Calculations on TlAgCdSe2 [P2/m] with r2SCAN+rVV10 yield a volume of 26 Å³/atom.
Calculations on Br2 Cs2 I2 Pb1 [I4/mmm, tetragonal] with HSE06+D3 yield a volume of 46 Å³/atom.
With PET-OMat-S+D3(BJ) (machine-learned potential), we obtain for Al1 B1 P2 [P-4m2, tetragonal] a volume of 16 Å³/atom.
Calculations on barium iron aluminum oxide (BaFeAlO4) [P6_3, hexagonal] with r2SCAN+U yield a volume of 16 Å³/atom.
Measurements on Ta (Im-3m) find a volume of 18.06 Å³/atom (diffraction). With CHGNet 0.3.0 (machine-learned potential), we obtain for bcc tantalum a volume of 18 Å³/atom.
Calculations on Zr3Ru2Pd [Cmmm] with GGA-PBE yield a volume of 18 Å³/atom.
Calculations on the Al-Ag compound Al3Ag [P4/mmm, tetragonal] with GGA-PBEsol yield a volume of 16 Å³/atom.
Calculations on Br1 Cl1 Pt1 [P2_1, monoclinic] with r2SCAN+D4 yield a volume of 24 Å³/atom.
When Li9Al4 (C2/m) is measured, the volume is 17.14 Å³/atom (diffraction). Calculations on Li9Al4 [C2/m] with r2SCAN+rVV10 yield a volume of 17 Å³/atom.
When MnSe (P63mc) is measured, the volume is 24.70 Å³/atom (diffraction). With r²SCAN, we obtain for manganese selenide [P4/nmm, tetragonal] a volume of 25 Å³/atom.
Calculations on ordered InSb0.5P0.5 [P-4m2, tetragonal] with LDA yield a volume of 29 Å³/atom.
With r2SCAN+rVV10, we obtain for rubidium copper iodide (Rb3CuI4) [I-43m, cubic] (no spin) a volume of 39 Å³/atom.
With r²SCAN, we obtain for sodium gadolinium rhodium hydride (NaGdRhH6) [F-43m, cubic] a volume of 10 Å³/atom.
Calculations on RbAcMo2O8 [I-4m2] with r²SCAN yield a volume of 18 Å³/atom.
With r²SCAN, we obtain for L12 YAl3 [Pm-3m] a volume of 19 Å³/atom.
As measured, NiAs (P63/mmc) has a volume of 14.07 Å³/atom (diffraction). Calculations on nickeline (nickel arsenide) with optB88-vdW yield a volume of 15 Å³/atom.
Calculations on CsZnP [P-6m2] with r2SCAN+rVV10 yield a volume of 28 Å³/atom.
Calculations on S1 Se2 Zr1 [P2_1/m, monoclinic] with HSE06+D3 yield a volume of 21 Å³/atom.
In the lab, unstrained Li3P (P63/mmc) shows a volume of 14.63 Å³/atom (167 K, diffraction). With GGA-PBEsol, we obtain for Na3As-type lithium phosphide (+2% biaxial strain in the (0001) plane) (remark: doubtful) a volume of 15 Å³/atom.
In experiments on AuSb3 (Im-3m), the volume is 28.09 Å³/atom (diffraction). Calculations on AuSb3 [R-3m] with GGA-PBEsol yield a volume of 25 Å³/atom.
Calculations on thorium magnesium aluminum hydride (ThMgAlH) [P-6m2, hexagonal] with r²SCAN yield a volume of 19 Å³/atom.
Calculations on B2 C1 Mo1 Os1 [P6_3mc, hexagonal] with GGA-PBE yield a volume of 10 Å³/atom.
Calculations on strontium scandium oxide (Sr2ScO4) [I4/mmm, tetragonal] with r²SCAN yield a volume of 15 Å³/atom.